DFT results

orthorhombic USr$_{3}$N$_{4}$ (Fmm2); Boltzmann equation in r²SCAN; share of the lattice thermal conductivity that is tunnelling between modes at 300 K by the Boltzmann equation in r2SCAN: 6 %; mean lattice thermal conductivity at 300 K by the Boltzmann equation in r2SCAN: 4.84 W/(m K); ratio of the lattice thermal conductivity in r2SCAN at 300 K in the best direction to that in the worst: 1.6; lattice thermal conductivity in r2SCAN at 300 K in the worst direction: 3.80 W/(m K); mean width of the phonons, as a share of their frequency, in r2SCAN at 300 K: 3.6 %
trigonal ScZn$_{2}$NaS$_{4}$ (P3m1); DFT-r2SCAN; share of the lattice thermal conductivity that is tunnelling between modes at 300 K by the Boltzmann equation in r2SCAN: 4 %; ratio of the lattice thermal conductivity in r2SCAN at 300 K in the best direction to that in the worst: 3.4; lattice thermal conductivity in r2SCAN at 300 K in the worst direction: 2.17 W/(m K); mean width of the phonons, as a share of their frequency, in r2SCAN at 300 K: 1.6 %; lattice thermal conductivity in its best direction at 300 K by the Boltzmann equation in r2SCAN: 7.49 W/(m K); free path beyond which half of the heat is carried at 300 K by the Boltzmann equation in r2SCAN: 27.6 nm
cubic strontium fluoride (Fm-3m); Boltzmann equation in r²SCAN; share of the lattice thermal conductivity that is tunnelling between modes at 300 K by the Boltzmann equation in r2SCAN: 2 %; mean lattice thermal conductivity in r2SCAN at 300 K: 10.07 W/(m K); ratio of the best direction's lattice thermal conductivity to the worst's at 300 K by the Boltzmann equation in r2SCAN: 1.00; lattice thermal conductivity in its worst direction at 300 K by the Boltzmann equation in r2SCAN: 10.07 W/(m K); mean width of the phonons, as a share of their frequency, at 300 K by the Boltzmann equation in r2SCAN: 2.3 %; vs experimental value: thermal conductivity = 8 W/(m K) (295 K)
rhombohedral W$_{2}$ZnLa$_{2}$Ba$_{2}$O$_{12}$ (R-3); DFT-r2SCAN; share of the lattice thermal conductivity that is tunnelling between modes at 300 K by the Boltzmann equation in r2SCAN: 21 %; ratio of the lattice thermal conductivity in r2SCAN at 300 K in the best direction to that in the worst: 1.4; lattice thermal conductivity in r2SCAN at 300 K in the worst direction: 1.79 W/(m K); mean width of the phonons, as a share of their frequency, in r2SCAN at 300 K: 4.0 %; lattice thermal conductivity in its best direction at 300 K by the Boltzmann equation in r2SCAN: 2.51 W/(m K); free path beyond which half of the heat is carried at 300 K by the Boltzmann equation in r2SCAN: 25.0 nm
trigonal In$_{3}$NaO$_{2}$F$_{6}$ (P-3m1); Boltzmann equation in r²SCAN; share of the lattice thermal conductivity that is tunnelling between modes at 300 K by the Boltzmann equation in r2SCAN: 6 %; mean lattice thermal conductivity in r2SCAN at 300 K: 4.75 W/(m K); ratio of the best direction's lattice thermal conductivity to the worst's at 300 K by the Boltzmann equation in r2SCAN: 5.38; lattice thermal conductivity in its worst direction at 300 K by the Boltzmann equation in r2SCAN: 1.21 W/(m K); mean width of the phonons, as a share of their frequency, in r2SCAN at 300 K: 2.9 %
orthorhombic Li$_{2}$Ti$_{2}$O$_{5}$ (lithium dititanate) (Ccc2); DFT-r2SCAN; share of the lattice thermal conductivity that is tunnelling between modes at 300 K by the Boltzmann equation in r2SCAN: 9 %; ratio of the best direction's lattice thermal conductivity to the worst's at 300 K by the Boltzmann equation in r2SCAN: 1.35; lattice thermal conductivity in its worst direction at 300 K by the Boltzmann equation in r2SCAN: 4.55 W/(m K); mean width of the phonons, as a share of their frequency, at 300 K by the Boltzmann equation in r2SCAN: 2.3 %; lattice thermal conductivity in its best direction at 300 K by the Boltzmann equation in r2SCAN: 6.14 W/(m K); free path beyond which half of the heat is carried at 300 K by the Boltzmann equation in r2SCAN: 37.1 nm
rhombohedral UTm$_{6}$O$_{12}$ (R-3); Boltzmann equation in r²SCAN; share of the lattice thermal conductivity that is tunnelling between modes at 300 K by the Boltzmann equation in r2SCAN: 9 %; mean lattice thermal conductivity in r2SCAN at 300 K: 5.16 W/(m K); ratio of the best direction's lattice thermal conductivity to the worst's at 300 K by the Boltzmann equation in r2SCAN: 1.35; lattice thermal conductivity in its worst direction at 300 K by the Boltzmann equation in r2SCAN: 4.62 W/(m K); mean width of the phonons, as a share of their frequency, in r2SCAN at 300 K: 2.0 %
Ag2CuAsS4 (I-4); DFT-r2SCAN; share of the lattice thermal conductivity that is tunnelling between modes at 300 K by the Boltzmann equation in r2SCAN: 36 %; ratio of the best direction's lattice thermal conductivity to the worst's at 300 K by the Boltzmann equation in r2SCAN: 1.26; lattice thermal conductivity in its worst direction at 300 K by the Boltzmann equation in r2SCAN: 0.36 W/(m K); mean width of the phonons, as a share of their frequency, at 300 K by the Boltzmann equation in r2SCAN: 7.2 %; lattice thermal conductivity in its best direction at 300 K by the Boltzmann equation in r2SCAN: 0.46 W/(m K); free path beyond which half of the heat is carried at 300 K by the Boltzmann equation in r2SCAN: 2.1 nm